Formula, Symmetry, System, Method, Remark, Result, expt.
intermetallic ScPdAg2, Pmmn, -, r²SCAN, -, interband ε2 (0.5 eV) 39; interband ε2 (0.75 eV) 29; interband ε2 (1 eV) 28; interband ε2 (1.25 eV) 21; interband ε2 (1.5 eV) 15; interband ε2 (2 eV) 15, -
orthorhombic palladium monosilicide, -, -2% (001) biaxial strain, r²SCAN+SOC, -, "density of states within about 0.2 eV of the Fermi level 0.268 states/eV per atom; energy relative to the unstrained cell 8.557 meV/atom; mean in-plane stress, positive in tension -4.714 GPa", -
SmScO3 (samarium scandium oxide), Pnma, -, HSE06, 4f levels left out, computed least direct gap 6.23 eV; computed band gap with spin-orbit coupling 6.21 eV, "SmScO3 (Pnma): band gap = 5.55 eV (film, ellipsometry)"
HfO2, Pca21, Sc on Hf's site next to Si on Hf's site, HSE06, the host may rearrange around Sc_Hf–Si_Hf(+2); another spin is within 0.1 eV, net spin moment (charge +2) 3 μB, -
manganese titanium tungsten oxide (MnTiWO6), P-31c, -, r²SCAN+U, -, elastic constant (C11) 304 GPa; elastic constant (C12) 141 GPa; elastic constant (C13) 66.1 GPa; elastic constant (C33) 152 GPa; elastic constant (C44) 48.0 GPa; elastic constant (C15) -0.6 GPa, -
amorphous Si0.58Al0.42O1.347N0.296, -, -, r²SCAN+rVV10, a learned potential made the glass, harmonic heat capacity (500 K) 0.985 J/(g K); harmonic heat capacity (600 K) 1.05 J/(g K), -
UOSeBr, R3m, -, r²SCAN+rVV10, -, formation energy -2.11 eV/atom, -
LaNiO3, R-3c, "Si substituting for Ni, 1 in 8", HSE06, -, density of states within about 0.4 eV of the Fermi level 0.017 states/eV per atom; net spin moment of the cell 8 μB; largest spin moment on one atom 1.608 μB, -
intermetallic CaMg4Cu2, Cmmm, -, r²SCAN, -, mean Bader charge (Ca) 1.39 e; mean Bader charge (Mg) 0.85 e; mean Bader charge (Cu) -2.40 e, -
mercury cadmium sulfide (Hg3CdS4), Pmn2_1, "S antisite on the Cd site (S_Cd), under the most favorable growth conditions for the defect", r²SCAN+rVV10 with HSE06 band edges, further charges may be stable, formation energy with Fermi level in mid gap 1.41 eV, -
half-Heusler lithium zinc phosphide, -, -1% (111) biaxial strain, PBEsol, -, "energy relative to the unstrained cell 2.078 meV/atom; mean in-plane stress, positive in tension -1.794 GPa", -
ScZn2Al, P4/mmm, -, PBEsol, -, bulk modulus 88 GPa, -
rubidium silver vanadium selenide (Rb2AgVSe4), Fddd, -, r²SCAN+rVV10 shifted to the HSE06 gap, -, refractive index at long wavelengths 2.38; electronic permittivity 5.66; refractive index at 589 nm 2.87; birefringence at long wavelengths 0.142; birefringence at 589 nm 0.200; onset of direct absorption at 1 per μm 2.13 eV, -
strontium manganese niobium oxide (Sr3Mn2NbO9), P-3m1, -, r²SCAN+U shifted to the HSE06 gap, -, computed onset above band gap 0.21 eV; onset of direct absorption at 10 per μm 1.95 eV; efficiency of an ideal solar cell 0.5 μm thick by direct absorption 23.1 %, -
intermetallic Mg3Zr, P4/mmm, -, r²SCAN, -, formation energy 0.00 eV/atom, -
zirconium cobalt boride (ZrCo3B), Pm-3m, -, LDA, -, Poisson's ratio (Hill average) 0.305; longitudinal speed of sound in a polycrystal 6.824 km/s; transverse speed of sound in a polycrystal 3.616 km/s; elastic Debye temperature 542.2 K, -
strontium chromium nitride (Sr3CrN3), Cmcm, -, r²SCAN, -, mean electron effective mass 1.30 m_e, -
lithium uranium fluoride (Li3UF6), P2_1/m, -, r²SCAN+U, -, computed band gap 2.22 eV, -
Na3Sc2SbTe6, C2/m, -, r²SCAN+rVV10, -, hole mass (at 5° from a) 0.52 m_e; hole mass (along b) 0.75 m_e; hole mass (at 5° from the normal to the ab plane) 4.8 m_e, -
Ga3P2Sb, P-4m2, lattice parameters set to Al3P2Sb values, HSE06, without LO-TO splitting, highest zone-center phonon frequency 365 cm-1, "Ga3P2Sb (alloy, F-43m): highest zone-centre phonon = 335 cm⁻¹ (film, Raman scattering)"
rubidium lithium lead chloride (Rb3Li2PbCl9), P-3m1, -, r²SCAN+rVV10 shifted to the HSE06 gap, -, computed onset above band gap 0.66 eV; onset of direct absorption at 10 per μm 2.76 eV; direct absorption at 589 nm 0.31 per μm; efficiency of an ideal solar cell 0.5 μm thick by direct absorption 13.8 %, -
CCl2N2PbSr, Cm, -, r²SCAN, -, electron density of states mass 1.3 m_e; effective density of conduction states at 300 K 3.9e+19 per cm³; distance to the next conduction band 0.85 eV; hole mass 1.3 m_e; hole density of states mass 2.6 m_e; effective density of valence states at 300 K 1.1e+20 per cm³, -
ruthenium cobalt silicide (RuCo2Si4), R-3m, -, HSE06, -, computed band gap 0.00 eV, -
Na2BeSnCl6, R3, -, r²SCAN+rVV10, -, electron density of states mass 4.5 m_e; effective density of conduction states at 300 K 2.4e+20 per cm³; distance to the next conduction band 0.16 eV; hole mass 6.9 m_e; hole density of states mass 14 m_e; effective density of valence states at 300 K 1.3e+21 per cm³, -